Simulation summary

Calculations on tetragonal InSc2Ge2 (space group P4/mbm) with r2SCAN yield a DOS at E_F of 0.53 per eV per atom.

With HSE06, we obtain for Mg2ZnHg3Se3Te3 (space group Cm) a volumetric mass density of 6.092 g/cc, an average nearest-neighbor distance ⟨d_NN⟩ of 2.650 Å, a lattice constant a of 7.645 Å, a unit-cell edge length b of 13.25 Å, a c-axis length of 7.628 Å and a ∠(a, c) of the conventional cell of 109.5 deg.

Calculations on monoclinic Fe2CuCsI8 (space group C2/m) with r2SCAN+U+rVV10 yield a net magnetic moment μ of 0.0 μB per atom.

With r2SCAN, we obtain for a (001)-oriented surface of tetragonal Ni11Ta3Te2 (space group I4/mmm) (no spin) a work function Φ of 4.2 eV.

With vdW-DF3-opt1, we obtain for HfGe (space group Immm) a V/N of 19 Å³/atom.

Calculations on orthorhombic SnZr16Pb15O48 (space group Imm2) with HSE06 yield a V/N of 15 Å³/atom.

With LMBJ, we obtain for monoclinic In2SiGeO7 (space group P21) a CBM effective mass of 0.41 m0.

With r2SCAN, we obtain for WPdAu (space group P4/nmm) a ρλ along the worst axis of 25.7 ×10⁻¹⁶ Ω m².

With Boltzmann equation in the hybrid HSE06, we obtain for orthorhombic HfSrO3 (space group Pnma) a HSE06 BTE fraction of phonon thermal conductivity arising from intermode tunneling at 300 K of 11.97 %, a κ_ph anisotropy ratio (max/min, 300 K, HSE06-BTE) of 1.04, a smallest eigenvalue of κ_lat (HSE06, phonon BTE, T = 300 K) of 4.33 W/m-K, a mean relative phonon linewidth at 300 K (HSE06) of 2.8 % and a directionally averaged HSE06 κ_L at 300 K of 4.42 W/m-K. Experiment gives it a thermal conductivity of 5.2 W/(m K) (at 300 K).

Calculations on orthorhombic NbScC (space group Pmmn) with r2SCAN yield an average atomic basin volume of scandium from Bader analysis of 13.5 Å3, an average atomic basin volume of niobium from Bader analysis of 19.4 Å3 and an average atomic basin volume of carbon from Bader analysis of 14.2 Å3.

Calculations on orthorhombic PtK2S2 (space group Cmc21) (at 1 GPa) with r2SCAN yield a lattice constant a of 3.611 Å, a unit-cell edge length b of 11.46 Å, a c-axis length of 11.73 Å, a volumetric mass density of 4.619 g/cc, an average nearest-neighbor distance ⟨d_NN⟩ of 2.681 Å and a shortest K nearest-neighbour distance of 3.097 Å.

Calculations on trigonal Ir2PdF9 (space group P321) (at 300 K) with r2SCAN yield a lattice thermal conductivity (κ_l) along [100] of 3.1 W/m-K, a b-axis lattice thermal conductivity of 3.1 W/m-K and a κ_L along c of 5.5 W/m-K.